Simulation summary

Formula	Space group	Case	Functional	Result	experiment
IrCo4	C2/m	-2.4% uniaxial strain along [100]	PBEsol+DMFT	electronic specific-heat coefficient γ 49.785 mJ/(mol K²)	-
Zr3NbC2N2	Cmmm, no. 65	constrained to the HfZr3C2N2 lattice	PBEsol+DMFT	electronic specific-heat coefficient γ 6.776 mJ/(mol K²)	-
Zn2Li3SbO6	C2/m, no. 12	-	r2SCAN	lattice vibrational entropy at 100 K 49 J/(mol K); lattice vibrational entropy at 200 K 145 J/(mol K); lattice vibrational entropy at 298 K 230 J/(mol K); lattice vibrational entropy at 600 K 414 J/(mol K); lattice vibrational entropy at 1000 K 560 J/(mol K)	-
IrTiBa	P4/nmm, no. 129	-	r2SCAN	convex hull distance ΔE_hull 101 meV/atom; energy of cohesion 5.15 eV per atom; electronic density of states at the Fermi level N(EF) 0.91 per eV per atom; bare electronic specific heat coefficient γ 6.45 mJ/(mol K²); crystallographic density Dx 6.95 g/cc; energy of formation including the spin-orbit interaction -0.528 eV per atom	-
Zr2GeTe	P63/mmc, no. 194	-	r2SCAN, harmonic	ratio of upper to lower edge energy of the lowest-energy phonon gap with the r2SCAN meta-GGA (taken as 1 if gapless) 1.14; vibrational zero-point energy at the r²SCAN level 30.0 meV/atom; vibrational contribution to the entropy at 298 K using the r²SCAN functional 135.6 J/(mol K)	-
SnNa2F6	P42/mnm, no. 136	-	r2SCAN	molar heat capacity at constant volume at 50 K 44.1 J/(mol K); molar heat capacity at constant volume at 100 K 101.7 J/(mol K); molar heat capacity at constant volume at 200 K 164.7 J/(mol K); molar heat capacity at constant volume at 298 K 190.8 J/(mol K); molar heat capacity at constant volume at 600 K 215.1 J/(mol K); molar heat capacity at constant volume at 1000 K 220.5 J/(mol K)	-
NiFeCr4S8	F-43m	-	r2SCAN	convex hull distance ΔE_hull 0.0 meV/atom; energy of cohesion 4.27 eV per atom; electronic density of states at the Fermi level N(EF) 0.07 per eV per atom; bare electronic specific heat coefficient γ 2.2 mJ/(mol K²); crystallographic density Dx 3.98 g/cc	-
ZrTaFe2Ir2Ga2	P-4m2	-	PBEsol+DMFT	electronic specific-heat coefficient γ 23.544 mJ/(mol K²)	-
Pd6Ba2GeB	R-3m, no. 166	-	r2SCAN	convex hull distance ΔE_hull 39 meV/atom; energy of cohesion 4.45 eV per atom; electronic density of states at the Fermi level N(EF) 0.53 per eV per atom; bare electronic specific heat coefficient γ 12.4 mJ/(mol K²); crystallographic density Dx 8.51 g/cc	-
CeOCl	P4/nmm, no. 129	-	r2SCAN+U	lattice vibrational entropy at 50 K 7.5 J/(mol K); lattice vibrational entropy at 100 K 27.0 J/(mol K); lattice vibrational entropy at 200 K 61.5 J/(mol K); lattice vibrational entropy at 298 K 86.7 J/(mol K); lattice vibrational entropy at 600 K 135.6 J/(mol K); lattice vibrational entropy at 1000 K 173.1 J/(mol K)	-
PdGe	P63/mmc	-	r2SCAN	convex hull distance ΔE_hull 98 meV/atom; energy of cohesion 4.31 eV per atom; electronic density of states at the Fermi level N(EF) 0.39 per eV per atom; bare electronic specific heat coefficient γ 1.84 mJ/(mol K²); crystallographic density Dx 8.83 g/cc	-
CaLa2P2	P4/mbm	-	r2SCAN+rVV10	convex hull distance ΔE_hull 19 meV/atom; energy of cohesion 4.99 eV per atom; electronic density of states at the Fermi level N(EF) 0.33 per eV per atom; bare electronic specific heat coefficient γ 3.85 mJ/(mol K²); crystallographic density Dx 4.87 g/cc	-
RuRhCo6	Pmm2	-1% biaxial strain in the (001) plane	PBEsol+DMFT	electronic specific-heat coefficient γ 94.88 mJ/(mol K²)	-
ordered Mg2.5Zn0.5In4	I-4, no. 82	-	r2SCAN	convex hull distance ΔE_hull 91 meV/atom; energy of cohesion 2.11 eV per atom; electronic density of states at the Fermi level N(EF) 0.41 per eV per atom; bare electronic specific heat coefficient γ 6.79 mJ/(mol K²); crystallographic density Dx 5.47 g/cc	-
rock salt ScS	Fm-3m, no. 225	-	r2SCAN with the coupling to phonons	γ (r2SCAN) 4.51 mJ/(mol K²)	Sommerfeld coefficient 5.16 mJ/(mol K²) (below 9 K, from the specific heat, on a polycrystal)
Ga5PtCa	P4/mmm, no. 123	-	r2SCAN	convex hull distance ΔE_hull 84 meV/atom; energy of cohesion 3.63 eV per atom; electronic density of states at the Fermi level N(EF) 0.28 per eV per atom; bare electronic specific heat coefficient γ 4.62 mJ/(mol K²); crystallographic density Dx 7.47 g/cc; energy of formation including the spin-orbit interaction -0.489 eV per atom	-